Laboratory data

Q: What volume of the conventional unit cell has been measured for Ga2Pr (AlB2 type, P6/mmm, 3 atoms per cell)?
A: 68 Å³.

Q: What volume of the conventional unit cell has been measured for SrCr10O15 (Cmce, 104 atoms per cell, diffraction)?
A: 1060 Å³.

Q: What volume of the conventional unit cell has been measured for Sr2MgReO6 (tetragonal ordered double perovskite, I4/m, 20 atoms per cell, 300 K, synchrotron powder x-ray diffraction)?
A: 247 Å³.

Q: What volume of the conventional unit cell has been measured for PbSe (rock-salt, Fm-3m, Z = 4)?
A: 229 Å³.

Q: What volume of the conventional unit cell has been measured for H4CN3O (Pna21, Z = 8, 153 K, diffraction)?
A: 614 Å³.

Q: What volume of the conventional unit cell has been measured for NdMnO3 (Pnma, Z = 4, diffraction)?
A: 239 Å³.

Q: What volume of the conventional unit cell has been measured for BN (hexagonal layered (h-BN), P63/mmc, Z = 2, powder, 300 K, x-ray diffraction)?
A: 36 Å³.

Q: What volume of the conventional unit cell has been measured for Cr2O3 (R-3c, hexagonal axes, Z = 6, 298 K, diffraction)?
A: 289 Å³.

Task: give the experimental result for UGeTe (UGeTe type, I4/mmm, Z = 4, X-ray powder diffraction).
Answer: volume of the conventional unit cell 297 Å³

Q: What volume of the conventional unit cell has been measured for Tm2Cu2O5 (Pna21, 36 atoms per cell, diffraction)?
A: 459 Å³.

Q: What volume of the conventional unit cell has been measured for Fe3Th7 (P63mc, Z = 2)?
A: 519 Å³.

Task: give the experimental result for EuCu2Ge2 (I4/mmm, 10 atoms per cell, 298 K, powder X-ray diffraction).
Answer: volume of the conventional unit cell 183 Å³